- Ho7PtI12 (R-3, #148): r²SCAN+rVV10 Ho–Pt nearest-neighbor distance 2.68 Å, Ho–I nearest-neighbor distance 3.04 Å
- I-42d ZnCN2(110) on R-3 Ba2BiSbO6(10-14): r²SCAN+rVV10 with HSE06 band edges valence band offset Ev(ZnCN2) − Ev(Ba2BiSbO6) -1.28 eV, conduction band offset Ec(ZnCN2) − Ec(Ba2BiSbO6) 0.939 eV
- Sr2MgCu4Zn3 (P-4m2, #115): r²SCAN Im ε_inter at ħω = 0.5 eV 77, Im ε_inter at ħω = 0.75 eV 49, Im ε_inter at ħω = 1 eV 39, Im ε_inter at ħω = 1.25 eV 31, Im ε_inter at ħω = 1.5 eV 20, Im ε_inter at ħω = 2 eV 8.9
- Ta4CoP (P4/mcc): PBEsol with spin–orbit coupling ρ (I ∥ a) at 300 K 160 micro-ohm cm, c-axis resistivity at 300 K 130 micro-ohm cm
- Zn3MnO4 (I-42m), temperature: 300: Boltzmann equation in r²SCAN+U (remark: without scattering by spins) average lattice thermal conductivity at 300 K (r2SCAN+U) 33.3 W m-1 K-1, minimum over directions of the lattice thermal conductivity κl at 300 K from Boltzmann transport using r2SCAN with a Hubbard U correction 32.23 W m-1 K-1, ratio of κph along the most conductive direction to that along the least conductive (300 K, Boltzmann equation, r²SCAN+U) 1.05
- delafossite LaCuO2, free carriers (electrons): r²SCAN with spin–orbit coupling (PF/τ)_max (300 K) 13 ×10¹⁰ W/(m K² s), (PF/τ)_max (600 K) 34 ×10¹⁰ W/(m K² s), (PF/τ)_max (900 K) 56 ×10¹⁰ W/(m K² s)
- AgReCl6 (R-3, #148): r²SCAN unsigned on-site spin magnetic moment (Re, w/ SOC) 1.22 Bohr magnetons, total spin mag. moment incl. SO coupling 1.94 μB per formula unit
- MnSb7 (R-3m, #166): r²SCAN formation enthalpy 0.06 eV/atom
- AuSn4Te5 (I4/mmm, #139): r²SCAN+rVV10 lightness in the CIE L*a*b* color space 89, CIELAB a* (+ red, − green) 1, CIE 1976 b* coordinate 4, chroma C* 4
- Ba3Lu4O9 (R32, #155): HSE calculated energy band gap 4.70 eV [experiment: Ba3Lu4O9 (R3): band gap = 5.64 eV (powder, diffuse reflectance)]
- SrAg5Zn7 (Imm2, #44): r²SCAN Ag 4d orbital occupancy per atom 9.9, mean energy of the filled silver 4d states measured from the Fermi level -5.28 eV, Zn 3d orbital occupancy per atom 10, mean energy of the filled zinc 3d states measured from the Fermi level -7.55 eV
- LaHfAs2 (R-3m, #166): r²SCAN Hf–As nearest-neighbor distance 2.76 Å, La–As nearest-neighbor distance 3.02 Å